First-principles data

[r2SCAN+rVV10] rock-salt erbium monoantimonide (space group Fm-3m, No. 225): density = 8.41 g/cm³, energy above competing phases = -300 meV/atom, states at Fermi level = 0.11 per eV per atom
[rev-vdW-DF2] HfGeTe (space group P4/nmm, No. 129): energy of formation = -0.69 eV per atom
[DFT-LDA] CuMgPdSn (space group F-43m): lowest optical phonon at the zone centre (negative if imaginary) = 93.75 cm⁻¹
[Boltzmann equation in PET-MAD, on a structure that the potential relaxed and DFT didn't] BaZrSe3 (barium zirconium selenide) (space group Pnma, No. 62), temperature: 300: mean lattice thermal conductivity at 300 K by the Boltzmann equation in a learned potential = 1.56 W/(m K), lattice thermal conductivity in its best direction at 300 K by the Boltzmann equation in a learned potential = 1.79 W/(m K), lattice thermal conductivity in its worst direction at 300 K by the Boltzmann equation in a learned potential = 1.32 W/(m K), ratio of the best direction's lattice thermal conductivity to the worst's at 300 K by the Boltzmann equation in a learned potential = 1.36, mean lattice thermal conductivity with one isotope of each element at 300 K by the Boltzmann equation in a learned potential = 1.57 W/(m K), mean width of the phonons, as a share of their frequency, at 300 K by the Boltzmann equation in a learned potential = 3.7 %
[HSE06 hybrid DFT] CrMn3RbO8 (space group R-3m, No. 166): calculated band gap = 2.99 eV
[r2SCAN meta-GGA] GaCoAgO3 (space group Pmn21, No. 31) (remark: doubtful: it includes the strain energy of another functional's geometry): energy of formation = -1.12 eV per atom
[r2SCANh] KAsTeO6 (space group P312, No. 149): volume = 14.5 Å³ per atom
[PET-OMAD-S (machine-learned potential)] Cd2SrSb2 (space group P-3m1, No. 164): volume = 29.6 Å³ per atom [measured: volume 30.04 Å³/atom (diffraction)]
[DFT (PBEsol)] Sn3BeZr5 (space group P63/mcm, No. 193): volume = 20.2 Å³ per atom
[r2SCAN meta-GGA] SrNa2P6 (space group P6/mmm, No. 191): energy of formation = -0.56 eV per atom
[DFT (PBEsol)] AgAl (space group P3m1, No. 156), at the lattice parameters of AlCu: resistivity times mean free path, ρλ (along c) = 11.89 10⁻¹⁶ Ω m²
[r2SCAN meta-GGA] Be2ZnS3 (space group Imm2, No. 44): volume = 16.0 Å³ per atom
[HSE06@PBE] InB3N4 (space group P-43m, No. 215), (001) biaxial strain, ε = +0.75%: calculated band gap = 4.54 eV
[r2SCAN+rVV10] K2SnTe2 (space group Immm) (remark: the magnetic order is undecided): net moment = 0.14 μB per atom
[r2SCAN meta-GGA] Zn2Ru6Li3P6 (space group I4/mmm, No. 139): net moment = 0.00 μB per atom
[r2SCAN+rVV10] CsH (caesium hydride) (space group Pm-3m, No. 221): calculated least direct gap = 3.13 eV [measured: CsH (Fm-3m): band gap 4.4 eV (at zero pressure)]